Calculated properties

Ca7Ag3N2 [Cmmm] by r2SCAN → field gradient Vzz (N) 0.22 ×10²¹ V/m², field gradient's asymmetry (N) 0.27, quadrupole coupling size (N) 0.111 MHz, highest NQR line (N) 0.091 MHz
AgTaO3 [C2/m], +1.6% biaxial strain in the (010) plane by PBEsol → volume 14.7 Å³/atom; vs measured: unstrained AgTaO3 (R3c): volume 12.10 Å³/atom (diffraction)
cubic thallium(I) iodide by r2SCAN+rVV10 → bulk modulus 23 GPa; vs measured: TlI (Cmcm): bulk modulus 17.1 GPa
Sc5Ga5Al2 [C2/m, #12] by r2SCAN → elastic constant (C46) -7.1 GPa
CaB2GeO6 [R-3, #148], substitutional Ga impurity at the Ge site, 1 in every 4 substituted by HSE06 (remark: doubtful: it includes the strain energy of another functional's geometry) → substitution energy 2.59 eV
Cu3GeS4 [Pmn21, #31] by r2SCAN+rVV10 → bulk modulus 90 GPa
ordered Sn0.75Ge0.25Te [P2/c, #13], [001] axis strained by +3%, remaining dimensions unchanged by PBEsol → reflectance at 589 nm 76.30 %, refractive index at 589 nm 2.920, extinction coefficient at 589 nm 5.823, refractive index at 193 nm 1.433, extinction coefficient at 193 nm 2.079
HfZr3SnO10 [R3m, #160] by PBEsol → hole mass (harmonic mean over directions) 0.865 m_e